compound; space group; case; method; remark; formation energy from the elements [eV/atom]; measured
Sm2Ga2Te; R-3m, rhombohedral; -; hybrid DFT (HSE06); -; -1.2; -
GaAlTeSSe; P1, triclinic; -; r²SCAN+D3(BJ); -; -0.8; -
LaY3Mg; C2/m, monoclinic; -; DFT (r2SCAN); -; 0.0; -
HfNi3; P6_3/mmc, hexagonal; -; DFT (r2SCAN); -; -0.5; -
C10H12O14Y2; P-1; -; r²SCAN+rVV10; -; -1.3; -
NiInHfSe3; Cmcm, orthorhombic; -; DFT (r2SCAN); -; -0.9; -
PbSnO3; Pnma; -; DFT (LDA); doubtful: it includes the strain energy of another functional's geometry; -1.7; -
HfNbN2; Fd-3m; -; DFT-PBEsol; -; -1.5; -
Ti2WGa; P4/mmm, tetragonal; -; DFT (r2SCAN); -; -0.3; -
CdO; Fm-3m; -; r²SCANh; -; -1.2; formation enthalpy = -258.4 kJ/mol (cubic, 298 K)
Ca2Se3; P-1, triclinic; -; PET-OMAD-S (machine-learned potential); -; -1.5; -
ZnBeTe2; P-4m2, tetragonal; -; r²SCAN+rVV10; -; -0.5; -
Al5Se8; R-3m, rhombohedral; -; r²SCAN+rVV10; -; -0.9; -
CdZn2HgS4; I-4; -; DFT-PBEsol; -; -0.6; -
(AgxCu1−x)2CdSiS4 (x = 0.25); Pmn2_1, orthorhombic; random solid solution; DFT (r2SCAN); -; -0.6; -
BiSbTe; P4/nmm; -; DFT (r2SCAN); -; 0.1; -
Cs3PS3; R3m, rhombohedral; -; DFT-PBEsol; -; -1.0; -
Li6CaCeO6; P-31c, trigonal; -; DFT (r2SCAN); -; -2.5; -
ScPd; Pm-3m; -; hybrid DFT (HSE06); -; -1.0; formation enthalpy = -0.925 eV per atom (by direct synthesis calorimetry)
RbBS2; R-3c, rhombohedral; -; DFT (r2SCAN); -; -1.0; -
CdNi8Co3(PO4)8; P1, triclinic; -; r²SCAN+U; -; -2.0; -
Ru2AgCu5; P3m1, trigonal; -; DFT (r2SCAN); -; 0.2; -
sylvanite (AgAuTe4); -; -; revPBE+D3; -; 0.0; -
Sc4Pt2CuZn; R-3m, rhombohedral; -; DFT (r2SCAN); -; -0.9; -